With r2SCAN, we obtain for Sc₆Ni₇Ga₁₆ (Fm-3m, no. 225) a volume of 15.0 Å³/atom.
Calculations on UNi₄Al (F-43m, no. 216) ((001)-plane biaxial strain: +2%) with r²SCAN+rVV10 yield a volume of 13.3 Å³/atom.
With r²SCAN+U+rVV10, we obtain for Mn₃Sb₅O₉I₃ (P-1, no. 2) a volume of 20.2 Å³/atom.
Calculations on Pd6Cu7 (I4/mmm) with r2SCAN yield a volume of 13.1 Å³/atom.
Calculations on CuZnHgBTe₄ (I-4, no. 82) with LDA yield a volume of 25.4 Å³/atom.
Calculations on Rb2PtSeS (Imm2) with r²SCAN+rVV10 yield a volume of 27.2 Å³/atom.
Calculations on SrLa₂Zn (P4mm, no. 99) with r2SCAN yield a volume of 35.2 Å³/atom.
Calculations on TaPd (P4/mmm, no. 123) with LDA yield a volume of 15.4 Å³/atom.
Calculations on B₂SbP (Pmc2₁, no. 26) with r2SCAN yield a volume of 14.6 Å³/atom.
With r2SCAN, we obtain for Zr6Co5Ru (Cmmm) a volume of 16.7 Å³/atom.
With r2SCAN, we obtain for Pd15Si8 (P63/m) (no spin) a volume of 14.1 Å³/atom.
With r²SCAN+rVV10, we obtain for SnGeSiS₆ (P1, no. 1) a volume of 23.0 Å³/atom.
With r2SCAN, we obtain for NiB8 (Imma) a volume of 7.4 Å³/atom.
Calculations on CaAg₂Se₂ (P-3m1, no. 164) with PBEsol+D3(BJ) yield a volume of 21.6 Å³/atom.
With r²SCAN+rVV10, we obtain for BaRhGa (P4/nmm, no. 129) a volume of 26.3 Å³/atom.
With r2SCAN, we obtain for Zr8Ga2C3N3 (P-3m1) a volume of 14.6 Å³/atom.
With r2SCAN, we obtain for Hf₃Se₂ (P-3m1, no. 164) a volume of 24.3 Å³/atom.
Calculations on C₃H₁₄FInN₂O₆P₂ (P-1, no. 2) with r²SCAN+rVV10 yield a volume of 8.8 Å³/atom. In the lab, it shows a volume of 9.14 Å³/atom (293 K, diffraction).
With r2SCAN, we obtain for NaMgAs (P4/nmm, no. 129) a volume of 22.9 Å³/atom. In experiments on it, the volume is 23.18 Å³/atom (diffraction).
With PBEsol, we obtain for Pt4GeTe5 (R-3m) a volume of 21.5 Å³/atom.
Calculations on In4NPSb2 (R3m) (+1.5% biaxial strain in the (0001) plane) with PBEsol yield a volume of 27.5 Å³/atom.
Calculations on Li₄OsO₅ (I4/m, no. 87) with r2SCAN yield a volume of 8.6 Å³/atom.
Calculations on Y₃AgAu₂ (P4/mmm, no. 123) with r2SCAN yield a volume of 23.3 Å³/atom.
Calculations on Hf₂MnFe₅B₂ (P4/mbm, no. 127) with r2SCAN yield a volume of 11.8 Å³/atom.